## LaRhBN (space group P4/nmm), (001) surface, 22.4 Å film
HSE06 hybrid DFT results
work function Φ: 1.7 eV

## Cs₂HgAlBr₅ (space group I4mm)
r²SCAN+rVV10 results
V/N: 34 Å³ per atom

## gamma-TaNO
r²SCAN+SOC results
V/N: 13 Å³ per atom
observed: volume = 13.51 Å³/atom (diffraction)

## La₂YCu₃O₆ (space group C2/m)
r2SCAN meta-GGA results
total (electronic + ionic) dielectric constant: 12